Q: What does r2SCAN meta-GGA give for hexagonal Mo$_{4}$Co$_{3}$ in P6/mmm, No. 191?
A: The a-axis length is 4.729 Å, the length of lattice vector c is 4.738 Å, the ρ is 10.14 g cm⁻³, the average nearest-neighbor distance is 2.455 Å and the mean interatomic distance between molybdenum and its 14 nearest neighbouring atoms is 2.782 Å.

In experiments on VPt (Pmma), a = 4.413, b = 2.693, c = 4.767 Å (X-ray powder diffraction, on the paper's own axes).
Task: estimate the r2SCAN meta-GGA result for B19 VPt (-0.8% strain applied along the [010] axis).
Answer: a-axis length 4.384 Å, b 2.660 Å, length of lattice vector c 4.786 Å, ρ 14.64 g cm⁻³, average nearest-neighbor distance 2.660 Å and shortest bond length from Pt to its first coordination sphere 2.660 Å

Q: What does r2SCAN meta-GGA give for cubic TiIr in Pm$\bar{3}$m, No. 221 (under an applied pressure of 4 GPa)?
A: The a-axis length is 3.090 Å, the ρ is 13.51 g cm⁻³, the average nearest-neighbor distance is 2.676 Å, the shortest bond length from Ir to its first coordination sphere is 2.676 Å, the maximum first-shell Ir–neighbour separation r$_{max}$ is 2.676 Å and the change in cell volume is -1.640 %.

Task: estimate the r2SCAN meta-GGA result for Ca5Pt4 in C2/m (+2.25% biaxial strain in the (001) plane).
Answer: a-axis length 10.84 Å, b 4.414 Å, length of lattice vector c 10.02 Å, ρ 7.398 g cm⁻³, average nearest-neighbor distance 2.840 Å and shortest bond length from Ca to its first coordination sphere 2.856 Å

Task: estimate the r2SCAN meta-GGA result for monoclinic Ir$_{2}$Ga$_{5}$ in C2/c, No. 15 (-3% strain applied along the [010] axis).
Answer: a-axis length 13.18 Å, b 4.635 Å, length of lattice vector c 7.538 Å, ρ 10.90 g cm⁻³, average nearest-neighbor distance 2.497 Å and shortest bond length from Ga to its first coordination sphere 2.466 Å

Task: estimate the DFT (PBEsol) result for manganese-site iron in orthorhombic LiMnPO$_{4}$ in Cmcm, No. 63 (1 in every 4 substituted) (remark: not the ground state).
Answer: a-axis length 5.590 Å, b 8.326 Å, length of lattice vector c 6.159 Å, doped-site bond distance d$_{avg}$, averaged over the 6 nearest neighbours 2.132 Å and per-atom volume change ΔV/V$_{0}$ -1.030 %

Q: What does r2SCAN meta-GGA give for orthorhombic SnSiGe$_{2}$ in Pmm2, No. 25?
A: The a-axis length is 4.124 Å, the b is 4.124 Å, the length of lattice vector c is 11.73 Å, the ρ is 4.862 g cm⁻³ and the average nearest-neighbor distance is 2.490 Å.

Measurements on UO (Fm-3m) find a = 4.92 Å (NaCl type, 298 K).
Q: What does DFT (PBE) give for rocksalt UO?
A: The a-axis length is 4.857 Å.

Experiment gives Tl6SeI4 (P4/mnc) a = 9.18, c = 9.68 Å.
Q: What does B3LYP give for tetragonal Tl$_{6}$SeI$_{4}$ in P4/mnc, No. 128 (remark: it relaxed far from the starting structure)?
A: The a-axis length is 10.059 Å and the length of lattice vector c is 10.342 Å.

Task: estimate the r2SCAN+D3(BJ) result for trigonal Ga$_{3}$Se$_{2}$S in P3m1, No. 156 (under an applied pressure of 3 GPa).
Answer: a-axis length 3.645 Å, length of lattice vector c 22.69 Å, ρ 5.079 g cm⁻³, average nearest-neighbor distance 2.385 Å and Ga-site bond length averaged over the 4 nearest neighbours 2.393 Å

Task: estimate the r2SCAN meta-GGA result for VTiTaGe3 in Imm2 (at 15 GPa).
Answer: a-axis length 3.539 Å, b 4.997 Å, length of lattice vector c 10.50 Å, ρ 8.900 g cm⁻³, average nearest-neighbor distance 2.460 Å and shortest bond length from Ge to its first coordination sphere 2.415 Å

Experiment gives Hf2InC (P63/mmc) a = 3.31 Å (powder, X-ray diffraction).
Q: What does DFT-LDA give for Hf$_{2}$InC MAX phase in P6$_{3}$/mmc, No. 194?
A: The a-axis length is 3.262 Å and the length of lattice vector c is 14.553 Å.

Q: What does r2SCAN meta-GGA give for monoclinic K$_{2}$ScBiTe$_{4}$ in P2/m, No. 10?
A: The a-axis length is 7.750 Å, the b is 4.431 Å and the length of lattice vector c is 8.541 Å.

Q: What does DFT (PBEsol) give for Zn substituting for Fe in FeAl in Pm-3m (1 in 16)?
A: The a-axis length is 2.867 Å, the doped-site bond distance d$_{avg}$, averaged over the 8 nearest neighbours is 2.567 Å and the per-atom volume change ΔV/V$_{0}$ is 1.159 %.

Task: estimate the DFT (PBEsol) result for rhombohedral ScInTe$_{2}$ in R$\bar{3}$m, No. 166.
Answer: a-axis length 4.141 Å, length of lattice vector c 23.44 Å, ρ 5.941 g cm⁻³, average nearest-neighbor distance 3.007 Å and shortest interatomic distance 2.920 Å

Q: What does r2SCAN meta-GGA give for tetragonal ScGeNbO$_{6}$ in P4$_{2}$nm, No. 102?
A: The a-axis length is 4.654 Å and the length of lattice vector c is 9.133 Å.